First-principles data

Within r2SCAN meta-GGA, V4WRu5 (space group P4/mmm) is found to have a bulk elastic modulus of 272 GPa.
TiAlSi (space group Cmcm) was studied in r2SCAN meta-GGA, where its bulk elastic modulus equals 128 GPa.
In the lab, LaTe (Fm-3m) shows a bulk modulus of 55 GPa. NaCl-type LaTe was studied in PBEsol, Reuss's bound at 300 K, on the crystal relaxed again in that, where its bulk elastic modulus equals 59 GPa.
Within DFT (PBEsol), Zr2AuCu (space group P4/mmm) is found to have a bulk elastic modulus of 140 GPa.
Ni3Sb2Te2 (space group C2/m) was studied in r2SCAN meta-GGA, where its bulk elastic modulus equals 90 GPa.
Within HISS, Ca6SiGeO2 (space group P4/mmm) is found to have a bulk elastic modulus of 66 GPa.
Ca2BiO4 (space group Pbam) was studied in r2SCAN meta-GGA, where its bulk elastic modulus equals 112 GPa.
Within r2SCAN meta-GGA, double half-Heusler Ti2FeNiSb2 is found to have a bulk elastic modulus of 148 GPa.
Within r2SCAN meta-GGA, Ca2Ni5Cu5 (space group Pmmm) is found to have a bulk elastic modulus of 125 GPa.
Sr2Rh3 (space group Cmce) was studied in r2SCAN meta-GGA, where its bulk elastic modulus equals 77 GPa.
MgZr12Al3 (space group P4/mmm) was studied in r2SCAN meta-GGA, where its bulk elastic modulus equals 97 GPa.
Pd3Zn8 (space group C2/m) was studied in r2SCAN meta-GGA, where its bulk elastic modulus equals 133 GPa.
AgAl2Te4 (space group P-42m) was studied in r²SCAN+rVV10, where its bulk elastic modulus equals 35 GPa.
inverse Heusler Mn2CoSi was studied in r2SCAN meta-GGA, where its bulk elastic modulus equals 168 GPa.
Within r2SCAN meta-GGA, Hf4FeCo3 (space group I4/mmm) is found to have a bulk elastic modulus of 154 GPa.
Within r2SCAN meta-GGA, Y3PS2 (space group Immm) is found to have a bulk elastic modulus of 94 GPa.
Experimentally, Fe3Al2Si3O12 (Ia-3d) has a bulk modulus of 180 GPa (almandite (garnet), 298 K, isothermal, K' fixed at 4.0, X-ray diffraction). Within DFT (PBEsol), Fe3Al2Si3O12 (space group Ia-3d) is found to have a bulk elastic modulus of 171 GPa.
Within r2SCAN meta-GGA, TiPt12Sn3 (space group P4/mmm) is found to have a bulk elastic modulus of 228 GPa.
Ti2CoPdCu2Al2 (space group P-4m2) was studied in r2SCAN meta-GGA, where its bulk elastic modulus equals 158 GPa.
Pd2Ga3 (space group P-3m1) was studied in PET-OMat-S (machine-learned potential), where its bulk elastic modulus equals 98 GPa.
As measured, AgInTe2 (chalcopyrite, I-42d) has a bulk modulus of 29.6 GPa. AgInTe2 (space group R3m) was studied in r²SCAN+rVV10, where its bulk elastic modulus equals 42 GPa.
ScFeCoB2 (space group I-4m2) was studied in r2SCAN meta-GGA, where its bulk elastic modulus equals 211 GPa.
Within r²SCAN+rVV10, Ag3ZrS4 (space group P-43m) is found to have a bulk elastic modulus of 27 GPa.
Within r2SCAN meta-GGA, ScGa(BO3)2 (space group R-3) is found to have a bulk elastic modulus of 194 GPa.